Within r²SCAN, MgGa2N2 in R-3m is found to have an a-axis lattice thermal conductivity at 300 K (r2SCAN, phonon BTE) of 22.98 W m-1 K-1, a lattice thermal conductivity along the b axis at 300 K (BTE, r2SCAN) of 22.98 W m-1 K-1, a κL along c at 300 K (r2SCAN-BTE) of 23.09 W m-1 K-1, a phonon mean free path at 50% cumulative lattice thermal conductivity at 300 K (BTE, r2SCAN) of 51.1 nm, a direction-averaged phonon thermal conductivity of the isotopically pure crystal at 300 K from the Boltzmann transport equation with r2SCAN of 23.93 W m-1 K-1 and a four-phonon (4ph) share of scattering among the phonons responsible for heat transport at 300 K from the Peierls–Boltzmann equation in r2SCAN of 3.6 %. Within r²SCAN, Y6NiSi2S14 in P3 (remark: without scattering by spins) is found to have an a-axis lattice thermal conductivity at 300 K (r2SCAN, phonon BTE) of 1.70 W m-1 K-1, a lattice thermal conductivity along the b axis at 300 K (BTE, r2SCAN) of 1.70 W m-1 K-1, a κL along c at 300 K (r2SCAN-BTE) of 1.89 W m-1 K-1, a direction-averaged phonon thermal conductivity of the isotopically pure crystal at 300 K from the Boltzmann transport equation with r2SCAN of 1.78 W m-1 K-1 and a LTC in the direction of easiest heat flow at 300 K from the phonon Boltzmann equation at the r2SCAN level of 1.89 W m-1 K-1. Experiment gives Y2Si2O7 (C2/m) a thermal conductivity of 5.4 W/(m K) (295 K) and a thermal conductivity of 6.3 W/(m K) (polycrystal, 295 K, steady-state thermoreflectance). Within r²SCAN, gamma-yttrium disilicate in P21/c is found to have an a-axis lattice thermal conductivity at 300 K (r2SCAN, phonon BTE) of 5.61 W m-1 K-1, a lattice thermal conductivity along the b axis at 300 K (BTE, r2SCAN) of 5.71 W m-1 K-1, a κL along c at 300 K (r2SCAN-BTE) of 6.18 W m-1 K-1, a phonon mean free path at 50% cumulative lattice thermal conductivity at 300 K (BTE, r2SCAN) of 36.3 nm, a direction-averaged phonon thermal conductivity of the isotopically pure crystal at 300 K from the Boltzmann transport equation with r2SCAN of 5.88 W m-1 K-1 and a four-phonon (4ph) share of scattering among the phonons responsible for heat transport at 300 K from the Peierls–Boltzmann equation in r2SCAN of 12.6 %. Within r²SCAN, Cs2Zr(BO3)2 in R-3m is found to have an a-axis lattice thermal conductivity at 300 K (r2SCAN, phonon BTE) of 3.09 W m-1 K-1, a lattice thermal conductivity along the b axis at 300 K (BTE, r2SCAN) of 3.09 W m-1 K-1, a κL along c at 300 K (r2SCAN-BTE) of 1.03 W m-1 K-1, a phonon mean free path at 50% cumulative lattice thermal conductivity at 300 K (BTE, r2SCAN) of 5.5 nm, a direction-averaged phonon thermal conductivity of the isotopically pure crystal at 300 K from the Boltzmann transport equation with r2SCAN of 2.41 W m-1 K-1 and a four-phonon (4ph) share of scattering among the phonons responsible for heat transport at 300 K from the Peierls–Boltzmann equation in r2SCAN of 25.0 %. Within r2SCAN+rVV10, PbSc2Te4 in C2/m is found to have an a-axis lattice thermal conductivity at 300 K (r2SCAN, phonon BTE) of 1.01 W m-1 K-1, a lattice thermal conductivity along the b axis at 300 K (BTE, r2SCAN) of 1.68 W m-1 K-1, a κL along c at 300 K (r2SCAN-BTE) of 1.16 W m-1 K-1, a phonon mean free path at 50% cumulative lattice thermal conductivity at 300 K (BTE, r2SCAN) of 22.5 nm, a direction-averaged phonon thermal conductivity of the isotopically pure crystal at 300 K from the Boltzmann transport equation with r2SCAN of 1.30 W m-1 K-1 and a four-phonon (4ph) share of scattering among the phonons responsible for heat transport at 300 K from the Peierls–Boltzmann equation in r2SCAN of 8.2 %. Ag6SiO4(SO4) in I41/amd was studied in r²SCAN (remark: without scattering by electrons), where its a-axis lattice thermal conductivity at 300 K (r2SCAN, phonon BTE) equals 1.20 W m-1 K-1, its lattice thermal conductivity along the b axis at 300 K (BTE, r2SCAN) equals 1.20 W m-1 K-1, its κL along c at 300 K (r2SCAN-BTE) equals 1.49 W m-1 K-1, its direction-averaged phonon thermal conductivity of the isotopically pure crystal at 300 K from the Boltzmann transport equation with r2SCAN equals 1.30 W m-1 K-1 and its LTC in the direction of easiest heat flow at 300 K from the phonon Boltzmann equation at the r2SCAN level equals 1.49 W m-1 K-1. Within r²SCAN, DyAsO4 (dysprosium arsenate) in I41/amd is found to have an a-axis lattice thermal conductivity at 300 K (r2SCAN, phonon BTE) of 10.14 W m-1 K-1, a lattice thermal conductivity along the b axis at 300 K (BTE, r2SCAN) of 10.14 W m-1 K-1, a κL along c at 300 K (r2SCAN-BTE) of 12.97 W m-1 K-1, a phonon mean free path at 50% cumulative lattice thermal conductivity at 300 K (BTE, r2SCAN) of 52.1 nm, a direction-averaged phonon thermal conductivity of the isotopically pure crystal at 300 K from the Boltzmann transport equation with r2SCAN of 11.11 W m-1 K-1 and a four-phonon (4ph) share of scattering among the phonons responsible for heat transport at 300 K from the Peierls–Boltzmann equation in r2SCAN of 5.0 %. Nd2O2S in P-3m1 was studied in r2SCAN+rVV10, where its a-axis lattice thermal conductivity at 300 K (r2SCAN, phonon BTE) equals 17.62 W m-1 K-1, its lattice thermal conductivity along the b axis at 300 K (BTE, r2SCAN) equals 17.62 W m-1 K-1, its κL along c at 300 K (r2SCAN-BTE) equals 12.39 W m-1 K-1, its phonon mean free path at 50% cumulative lattice thermal conductivity at 300 K (BTE, r2SCAN) equals 82.2 nm, its direction-averaged phonon thermal conductivity of the isotopically pure crystal at 300 K from the Boltzmann transport equation with r2SCAN equals 16.35 W m-1 K-1 and its four-phonon (4ph) share of scattering among the phonons responsible for heat transport at 300 K from the Peierls–Boltzmann equation in r2SCAN equals 4.0 %.